Simulation summary

Within PET-OMAD-S (machine-learned potential), Rh4IrPtCu6 in Cm is found to have a bulk modulus of 217 GPa.

BiVO8Se2 in P2_1/c was studied in AM05, where its calculated least direct gap equals 2.56 eV.

Within r2SCAN, Zn2MgNaF8 in C2/m is found to have a magnetisation of 0.083 T and a spin polarisation at Fermi level of -100 %.

Within r2SCAN+U+rVV10, Mn2Rb3Br7 in I4/mmm is found to have a bulk modulus of 24 GPa.

Within r2SCAN, ZnGa6Al2 in P-6m2 is found to have a resistivity times mean free path along worst axis of 6.55 ×10⁻¹⁶ Ω m².

Within PBEsol, with the gap widened to HSE06's, PdK2O2 in Immm is found to have an electronic permittivity with the gap widened to HSE06's of 3.6 and a static permittivity with the gap widened to HSE06's of 8.9.

Ta4IrCu3 in Pmmm was studied in PBEsol, where its elastic Debye temperature equals 281.8 K.

TlLiRbI3 in P2_1/m was studied in r2SCAN+rVV10, where its energy above hull equals 35 meV/atom, its cohesive energy equals 2.77 eV/atom, its density equals 4.61 g/cm³ and its formation energy with spin-orbit coupling equals -1.201 eV/atom.

SnI2O6F2 in P2_1 was studied in r2SCAN+rVV10 and r2SCAN (remark: signs depend on the cell's orientation), where its piezoelectric stress coefficient (e14) equals 0.01 C/m², its piezoelectric stress coefficient (e16) equals -0.10 C/m², its piezoelectric stress coefficient (e21) equals 0.06 C/m², its piezoelectric stress coefficient (e22) equals 0.12 C/m², its piezoelectric stress coefficient (e23) equals -0.04 C/m² and its piezoelectric stress coefficient (e25) equals -0.01 C/m².

Within r2SCAN, Ba3PbO5 in P-43m is found to have a formation energy of -2.25 eV/atom.

NbYON2 in P1 was studied in r2SCAN, where its r2SCAN gap without the coupling equals 1.64 eV.

MoGdC2 in Pnma was studied in r2SCAN, where its elastic constant (C11) equals 351 GPa, its elastic constant (C12) equals 146 GPa, its elastic constant (C13) equals 128 GPa, its elastic constant (C22) equals 254 GPa, its elastic constant (C23) equals 154 GPa and its elastic constant (C33) equals 338 GPa.

Within PET-OMAD-S (machine-learned potential), SnAuSb in F-43m is found to have an energy relative to the P-43m structure of -6.12 meV/atom.

Within r2SCAN, the (14-50) surface of La3Pd4 in R-3 (ending in Pd over La) is found to have a surface energy of 0.94 J/m2.

IrLaGe3 in I4mm was studied in r2SCAN (remark: metallic, and in good metals electrons carry most of the heat), where its electronic thermal conductivity by Wiedemann Franz at 300 K equals 28 W/(m K), its bulk over shear modulus equals 2.03, its longitudinal sound speed equals 4.51 km/s, its transverse sound speed equals 2.46 km/s, its mean sound speed equals 2.74 km/s, its Debye temperature equals 301 K and its minimum lattice thermal conductivity equals 0.71 W/(m K). Measurements on it find a Debye temperature of 250 K (BaNiSn3-type tetragonal, powder, calorimetric, heat capacity).

Within r2SCAN+U, NiTeO4 in P2_1/c is found to have a volume of 11.0 Å³/atom.

The Mössbauer signal from 151Eu nuclei in PtEuAs in I4_1md was studied in r2SCAN, where its isomer shift against EuF3 (Eu) equals -8.9 mm/s.

PtNb7 in I4/mmm was studied in PBEsol, where its density of states within about 0.2 eV of the Fermi level equals 0.790 states/eV per atom.

Within HSE06 + SOC, In0.125Ga0.875Sb/Al0.375Ga0.625Sb on GaSb(110) is found to have an electron barrier from the first layer into the second of 0.364 eV, a hole barrier from the first layer into the second of 0.214 eV, a calculated first layer's gap of 0.470 eV and a calculated second layer's gap of 1.047 eV.

C8H6Se2 in P21/c (at 3 GPa) was studied in MGGAC, where its hole mass (harmonic mean over directions) equals 1.764 m_e.

Within r2SCAN+rVV10, In2SrCl8 in P2/c is found to have a field gradient Vzz (Sr) of 1.55 ×10²¹ V/m², a field gradient's asymmetry (Sr) of 0.31, a quadrupole coupling size (Sr) of 11.4 MHz, a highest NQR line (Sr) of 1.89 MHz, a field gradient Vzz (In) of -5.61 ×10²¹ V/m² and a field gradient's asymmetry (In) of 0.61.

Within optB86b-vdW, a neutral vacant P site (site 3 of 4) in AlGa5P6 in Pmm2 (periodic cell with 24 atoms) (remark: doubtful) is found to have a net spin moment of the cell of 0.006 μB and a largest spin moment on one atom of 0.001 μB.

AlPtBa in Pnma was studied in r2SCAN, where its interband ε2 (0.5 eV) equals 58, its interband ε2 (0.75 eV) equals 46, its interband ε2 (1 eV) equals 38, its interband ε2 (1.25 eV) equals 24, its interband ε2 (1.5 eV) equals 19 and its interband ε2 (2 eV) equals 13.

Sn2Fe3 in Pnma was studied in r2SCAN, where its states at Fermi level with spin-orbit coupling equals 0.43 per eV per atom.